DFT results

| crystal | space group | theory | remark | result | experiment |
|---|---|---|---|---|---|
| AgBrF5 | P-1 | HSE06 hybrid DFT | - | magnitude of the largest Ag magnetic moment within atomic spheres 0.58 μB | - |
| Nd2AlVO6 | P21/c | HSE06 hybrid DFT | 4f moments left out | magnitude of the largest V magnetic moment within atomic spheres 1.50 μB | - |
| Ag2Mg3(AsO4)3 | C2/c | HSE06 hybrid DFT | - | magnitude of the largest Ag magnetic moment within atomic spheres 0.51 μB; magnitude of the largest O magnetic moment within atomic spheres 0.12 μB | - |
| Ce3ON2 | Immm | HSE06 hybrid DFT | - | magnitude of the largest Ce magnetic moment within atomic spheres 0.91 μB | - |
| K2TlUBr8 | P2/m | HSE06 hybrid DFT | - | magnitude of the largest U magnetic moment within atomic spheres 1.93 μB; magnitude of the largest Br magnetic moment within atomic spheres 0.22 μB; magnitude of the largest Tl magnetic moment within atomic spheres 0.20 μB | - |
| Li2Mn5O10 | P-1 | HSE06 hybrid DFT | - | magnitude of the largest Mn magnetic moment within atomic spheres 4.09 μB | - |
| Y3Ti3O8Se2 | P21/m | HSE06 hybrid DFT | - | magnitude of the largest Ti magnetic moment within atomic spheres 0.62 μB | - |
| TlNiP3O9 | R3 | HSE06 hybrid DFT | - | magnitude of the largest Ni magnetic moment within atomic spheres 1.76 μB | - |
| Ca2NiWO6 | C2/m | HSE06 hybrid DFT | - | magnitude of the largest Ni magnetic moment within atomic spheres 1.72 μB | Ca2NiWO6 (P21/c): ordered moment = 1.94 μB (for Ni, 10 K, neutron powder diffraction) |
| Ca3CrN3 | Cmcm | HSE06 hybrid DFT | - | magnitude of the largest Cr magnetic moment within atomic spheres 0.80 μB | - |
| CsAg2MnCl6 | P-1 | HSE06 hybrid DFT | - | magnitude of the largest Mn magnetic moment within atomic spheres 4.47 μB; magnitude of the largest Ag magnetic moment within atomic spheres 0.21 μB; magnitude of the largest Cl magnetic moment within atomic spheres 0.10 μB | - |
| TlFe2PdCl8 | C2/m | HSE06 hybrid DFT | - | magnitude of the largest Fe magnetic moment within atomic spheres 3.89 μB; magnitude of the largest Pd magnetic moment within atomic spheres 0.58 μB; magnitude of the largest Cl magnetic moment within atomic spheres 0.15 μB | - |